Simulation summary

| crystal | symmetry | system | theory | remark | result | expt. |
|---|---|---|---|---|---|---|
| Sr2Pt6SiB | R-3m, no. 166 | - | r2SCAN | - | ηQ(B) 0.00 | - |
| CuCrS2 | P3m1, no. 156 | - | r²SCAN + spin-orbit coupling | - | MAE per unit volume -0.28 MJ/m³; E_MAE -0.12 meV per magnetic atom | - |
| Ca2BiH | P4/nmm, no. 129 | - | r²SCAN shifted to the HSE06 gap | - | no(589 nm) 3.78; RI at 589 nm (along c) 3.59 | - |
| zinc-blende SiGe | - | phosphorus incorporated on the silicon sublattice paired with an interstitial fluorine atom, ordered arrangement of the alloy atoms | HSE06 | P_Si–F_i(+2) can rearrange into a lower defect; P_Si(+1) can rearrange into a lower defect; F_i(+1) can rearrange into a lower defect; F_i can rearrange into a lower defect | pair binding energy for P_Si^+ + F_i^+ → (P_Si-F_i)^2+ (energy released on pairing) -0.28 eV | - |
| Rb4Sn3Cl10 | I4/mmm, no. 139 | - | r²SCAN+rVV10 | - | volume per atom 34 A^3/atom | - |
| PdCoO2(0001) [R-3m]/Si(100) [Fd-3m] interface, coincidence cell 3 | - | - | r²SCAN+rVV10 | - | shortest interfacial contact distance 2.22 Å; interfacial dipole shift -0.208 eV | - |
| SrPt | Cmcm | - | r2SCAN | metallic, and in good metals electrons carry most of the heat | Pugh's ductility index (B/G) 2.13; longitudinal sound velocity vL 3.16 km/s; transverse sound velocity 1.70 km/s; average sound velocity 1.89 km/s; characteristic Debye temperature Θ 189 K; minimum lattice thermal conductivity κ_min 0.41 W/mK | - |
| Sr2AgCuO4 | P4/mmm, no. 123 | - | HSE06 + spin-orbit coupling | - | intrinsic thermopower at room temperature with a scattering rate proportional to the density of states 11 uV/K; intrinsic thermopower at 600 K with a scattering rate proportional to the density of states 13 uV/K; intrinsic thermopower at 900 K with a scattering rate proportional to the density of states 11 uV/K | - |
| Y3Si5 on Si(111), with segregated S | - | - | r²SCAN with HSE06 band edges | this method failed its lab check | φBn 0.27 eV; φBp 0.85 eV | - |
| MgBi4O8 | P-1, no. 2 | - | r²SCAN+D3(BJ) | - | directionally averaged hole effective mass (harmonic mean) 1.171 m0 | - |
| MgFe2(PO4)2 | C2/c, no. 15 | - | r²SCAN+U | - | 3d-projected electron count per Fe site in the occupied bands 6.2; barycentre of the filled part of the Fe 3d band referenced to the valence band edge Ev -3.47 eV; 3p-projected electron count per P site in the occupied bands 1.0; barycentre of the filled part of the P 3p band referenced to the valence band edge Ev -6.65 eV; 2p-projected electron count per O site in the occupied bands 5.1; barycentre of the filled part of the O 2p band referenced to the valence band edge Ev -4.48 eV | - |
| Ta5RuRh4 | P4/mmm | - | r2SCAN | - | EFG Vzz (Ru) 6.72 ×10²¹ V/m²; ηQ(Ru) 0.00; Ru NQCC (absolute value) 74.7 MHz; highest Ru NQR frequency 22.4 MHz | - |
| Sn3PbO8 | Pm, no. 6 | (001) plane strained biaxially by +1% | SCAN+rVV10 | - | theoretical minimum direct energy gap 0.953 eV | - |
| Na3Ce2PuTe6 | C2/m | - | r²SCAN+rVV10 | - | cohesive energy Ec 4.06 eV per atom; theoretical density 5.67 g/cc | - |
| Tl2PtBr4Cl2 | C2/m, no. 12 | - | r²SCAN+rVV10 | - | electron effective mass mn* (density of states) 0.84 m0; NC (300 K) 1.9e+19 cm⁻³; splitting between the lowest and second-lowest conduction bands 1.11 eV; mh* 1.7 m0; mh* (DOS) 6.0 m0; effective valence band density of states (300 K) 3.7e+20 cm⁻³ | - |
| Ti4TaC5 | I4/m, no. 87 | - | r2SCAN | - | Bader partial charge averaged over Ti sites 1.79 e; Bader partial charge averaged over Ta sites 2.09 e; Bader partial charge averaged over C sites -1.85 e | - |
| PrLuSe3 | Cmcm | - | PBEsol | - | volume per atom 25 A^3/atom | volume = 25.67 Å³/atom (193 K, diffraction) |
| RbNaMg2Bi2 | P4mm, no. 99 | - | PET-OMat-S (machine-learned potential) | - | Hill shear modulus 8.41 GPa; Hill Young's modulus EH 21.20 GPa; c11 42.90 GPa; c12 7.29 GPa; c13 8.40 GPa; c33 14.59 GPa | - |
| NiAs-type MoN | P63/mmc | - | r2SCAN | - | Bader partial charge averaged over Mo sites 1.48 e; Bader partial charge averaged over N sites -1.48 e | - |
| Ag3P11 | Cm, no. 8 | - | r2SCAN | - | energy above hull (E_hull) 0.0 meV/atom; cohesive energy Ec 3.33 eV per atom; theoretical density 3.84 g/cc | density = 3.88 g/cm³ (monoclinic, X-ray density, X-ray diffraction) |
| Cd2ZnS2Se | Imm2, no. 44 | - | r2SCAN | - | average electron effective mass 0.14 m0 | - |
| amorphous ZrSiO4 | - | Fe on Si's site, mean over sites | HSE06 | this method failed its lab check; a learned potential made the glass; the carrier often lies away from the defect | (+/0) charge transition level above the VBM 1.03 eV; (+/0) charge transition level below the CBM 4.54 eV; (+/-) charge transition level above the VBM 1.24 eV; (+/-) charge transition level below the CBM 4.33 eV | - |
| C8H4Br6 | C2/c, no. 15 | - | r²SCAN + spin-orbit coupling | - | valence-band spin splitting Δv 0.00 meV; valence-band spin-splitting coefficient α 0.00 eV Å; SOC-induced conduction-band spin splitting 0.00 meV; linear spin-splitting coefficient of the conduction band 0.00 eV Å | - |
| glassy Al42.86N14.29O42.86 | - | titanium incorporated on the aluminum site, site-averaged, EF = E_VBM, chemical potentials referenced to ω-Ti and fcc Al | r2SCAN | the same calculation in HSE06 failed its lab check in oxides; a learned potential made the glass | formation energy in charge state +1 -1.26 eV; formation energy in charge state 0 1.01 eV; formation energy in charge state -1 4.78 eV | - |
| Cd5OS4 | I-4m2, no. 119 | - | HSE06 | - | theoretical bandgap energy 1.7 eV | - |
| ZrSeSI2 | P-1, no. 2 | - | r²SCAN+rVV10 | - | volume per atom 32 A^3/atom | - |
| CoNi2Sn | P4/mmm, no. 123 | - | PBEsol+SOC | - | total magnetic moment per atom 0.3 μB/atom | - |
| NbWGe2Si2 | C2/m | +1.6% biaxial strain in the (001) plane, other dimensions held | r2SCAN | - | average nearest-neighbor distance ⟨dNN⟩ 2.692 Å; minimum first-shell distance around Nb 2.743 Å; maximum distance from Nb to its first-shell neighbors 2.764 Å | - |
| ZrCoGe | Pnma, no. 62 | (001) plane strained biaxially by -0.5% | r2SCAN | - | maximum distance from Zr to its first-shell neighbors 3.490 Å; ε⊥ (normal to the (001) plane) 0.460 % | - |
| Zr2Ti2In3 | Cmmm | - | r2SCAN | - | total magnetic moment per atom 0.0 μB/atom | - |
| Pd2AuAl2 | P4/mbm, no. 127 | - | r2SCAN | - | theoretical band gap in the presence of spin-orbit coupling 0.00 eV | - |
| CdFe3(CO3)4 | P1, no. 1 | - | r²SCAN+U | - | energy above hull (E_hull) 26 meV/atom; theoretical density 4.11 g/cc | - |